First-principles data

HSE06 gives Sr substituting for Sc in delafossite ScCuO2 in R-3m (1 in 7) a calculated largest Eg near the Fermi energy of 3.191 eV, a calculated HOMO-LUMO gap of 0.000 eV, a cell spin magnetic moment of 1 μB and a highest spin magnetic moment among all atomic sites of 0.186 μB. Experimentally, undoped ScCuO2 (3-layer polytype, R-3m) has an optical gap of 3.88 eV (powder, UV-vis absorption spectra).
r2SCAN+U predicts that Rh3CuO6 in R3, rhombohedral has a total magnetic moment per atom of 0.2 μB per atom.
r2SCAN predicts that Sn3AgPt4Sr2 in P-4m2, tetragonal has an interband part of Im ε(ω) at a photon energy of 0.5 eV of 71, an interband part of Im ε(ω) at a photon energy of 0.75 eV of 40, an interband part of Im ε(ω) at a photon energy of 1 eV of 26, an interband part of Im ε(ω) at a photon energy of 1.25 eV of 19, an interband part of Im ε(ω) at a photon energy of 1.5 eV of 19 and an interband part of Im ε(ω) at a photon energy of 2 eV of 9.7.
PBEsol predicts that TlLi2AsS4 in I-42m, tetragonal has a mean atomic volume of 22 Å³ per atom.
PBEsol predicts that Zr2ScMgC in P4/mmm, tetragonal (remark: without LO-TO splitting) has a highest optical phonon frequency at Γ of 538 cm-1.
r2SCAN with spin–orbit coupling predicts that holes in the valence band of ZrGeSe3S in Cmc21, orthorhombic (remark: The undoped crystal's own electrons and holes change the coefficient by 10 μV/K or more up to 10¹⁸ per cm³ at 900 K, and the second set's often at heavier doping and lower temperature too. Those values hang on the gap, and on giving electrons and holes the same relaxation time. r2SCAN usually makes a gap too narrow. HSE06 gives these bands a gap of 1.24 eV) has a Seebeck coefficient S at T = 300 K and doping concentration 1e+18 cm⁻³ of 433 uV/K, a Seebeck coefficient S at T = 300 K and doping concentration 1e+19 cm⁻³ of 241 uV/K, a Seebeck coefficient S at T = 300 K and doping concentration 1e+20 cm⁻³ of 86 uV/K and a Seebeck coefficient S at T = 300 K and doping concentration 1e+21 cm⁻³ of 24 uV/K.
r2SCAN predicts that AlGaCu2O4 in P-3m1, trigonal has an E_above_hull of 10 meV/atom, a cohesive energy of the solid of 5.09 eV atom⁻¹ and a D_calc of 5.75 g cm⁻³.
PBEsol predicts that orthorhombic perovskite ScSmO3 has a ΔEf of -3.6 eV atom⁻¹.
r2SCAN+U predicts that K4Mn3F12 in I41/amd (remark: has imaginary modes; without LO-TO splitting) has a highest optical phonon frequency at Γ of 613 cm-1.
r2SCAN+rVV10 gives NpRhRbS3 in P21/m, monoclinic a dNN(Rh–S) of 2.33 angstrom, a dNN(Np–S) of 2.69 angstrom and a dNN(Rb–S) of 3.34 angstrom.
r2SCAN predicts that SnTaSc in P4/nmm, tetragonal has a reflectivity at 450 nm of 51 %, a reflectivity at 550 nm of 49 %, a reflectivity at 633 nm of 56 % and a reflectivity at 650 nm of 56 %.
r2SCAN gives Ta3Hf2Si4 in P21/c, monoclinic a Hf-5d N(EF) per eV per Hf atom of 0.38, a Ta-5d N(EF) per eV per Ta atom of 0.46 and a Si-3p N(EF) per eV per Si atom of 0.076.
r2SCAN gives the (101) AlGaMn surface in P42/mmc, tetragonal (terminated by 2 Ga over Mn) a WF of 4.6 eV.
evGW0@r2SCAN gives HfSi3C4 in Amm2, orthorhombic (Amm2 order) an optical absorption threshold at 10 per micron of 3.246 eV, a reflectivity R(λ = 589 nm) of 26.88 %, an index of refraction at 589 nm of 3.153, an optical extinction coefficient at a wavelength of 589 nm of 0.001, an index of refraction at 193 nm of 2.757 and an optical extinction coefficient at a wavelength of 193 nm of 1.929.
LDA predicts that GaIn5P4Sb2 in C222, orthorhombic (+1% uniaxial strain along [010], other dimensions held) has a calculated band gap of 0.0 eV.
r2SCAN+rVV10 predicts that Sn2CdO5 in C2/c, monoclinic has a ΔEf of -1.7 eV atom⁻¹.
r2SCAN0 predicts that zero-dimensional perovskite Cs4PbBr6 in R-3c (on the r2SCAN+rVV10 structure) has a calculated band gap of 5.7 eV. Measurements on Cs4PbBr6 (R-3c) find an optical gap of 3.94 eV (single crystal, 295 K, optical absorption).
r2SCAN predicts that Ga2Al2BAs5 in R3m (+1.5% biaxial strain in the (10-10) plane) has a calculated band gap of 0.3 eV.
r2SCAN predicts that TiZr2Pb3O9 in P3m1, trigonal has a K0 of 129 GPa.
HSE06 predicts that Co3NiO8 in R-3m, rhombohedral has a max abs(m) in Co atomic spheres of 1.04 μB.
r2SCAN predicts that KEuSO4F in P-1, triclinic has an average net Bader charge per K atom of 0.88 e, an average net Bader charge per Eu atom of 1.69 e, an average net Bader charge per S atom of 4.06 e, an average net Bader charge per O atom of -1.45 e and an average net Bader charge per F atom of -0.82 e.
HSE06 predicts that AuSeO3 in P-1, triclinic has a calculated band gap of 1.3 eV.
r2SCAN+rVV10 predicts that Pm-3m RbHgF3(100) on Fm-3m NaI(100) has an interface separation energy of 0.88 J/m2, a shortest distance across the interface of 2.31 angstrom and an interface dipole Δ of -1.04 eV.
r2SCAN predicts that In2Pd9Ni in P4/mmm, tetragonal has a total magnetic moment per atom of 0.0 μB per atom.
RPA+ on HSE06's orbitals predicts that V_Y migration in orthorhombic YF3 (-3 charge state) (remark: not checked against measurements) has a hopping barrier ΔEm for the shortest site-to-site jump (3.59 Å) of 2.88 eV.
r2SCAN+rVV10 predicts that Cd3Mg2Se5 in I-4m2, tetragonal (-0.5% biaxial strain in the (001) plane) has a mean atomic volume of 27 Å³ per atom.
r2SCAN predicts that Pd8Sb2S in C2/m, monoclinic has an electronic DOS at the Fermi energy of 0.35 per eV per atom.
r2SCAN gives Ta6CoC3S6 in C2/m a total magnetic moment per atom of 0.1 μB per atom.
HSE06 predicts that ZnO2 in Pa-3 (+3% uniaxial strain along [110]) has an optical absorption threshold at 10 per micron of 4.741 eV, a reflectivity R(λ = 589 nm) of 8.953 %, an index of refraction at 589 nm of 1.854, an optical extinction coefficient at a wavelength of 589 nm of 0.000, an index of refraction at 193 nm of 2.018 and an optical extinction coefficient at a wavelength of 193 nm of 0.259.
r2SCAN+rVV10 with HSE06 band edges predicts that a H vacancy (VH) in CaBr2·6H2O in P321, trigonal (site 6g at 0.1 0.42 0.1, in the growth that favours it most) has a defect formation energy ΔHD,q (q = +1, EF = EV) of 1.12 eV, a defect formation energy ΔHD,q (q = 0, EF = EV) of 2.10 eV and a defect formation energy ΔHD,q (q = -1, EF = EV) of 3.18 eV.
r2SCAN gives Y2PdZn4Ga3 in P-4m2 an interband part of Im ε(ω) at a photon energy of 3 eV of 13 and an interband part of Im ε(ω) at a photon energy of 5 eV of 8.1.
r2SCAN+rVV10 gives AuCaSr2N in P4/mmm, tetragonal an average atomic basin volume of strontium from Bader analysis of 20.4 Å³, an average atomic basin volume of calcium from Bader analysis of 15.8 Å³, an average atomic basin volume of gold from Bader analysis of 49.7 Å³ and an average atomic basin volume of nitrogen from Bader analysis of 20.3 Å³.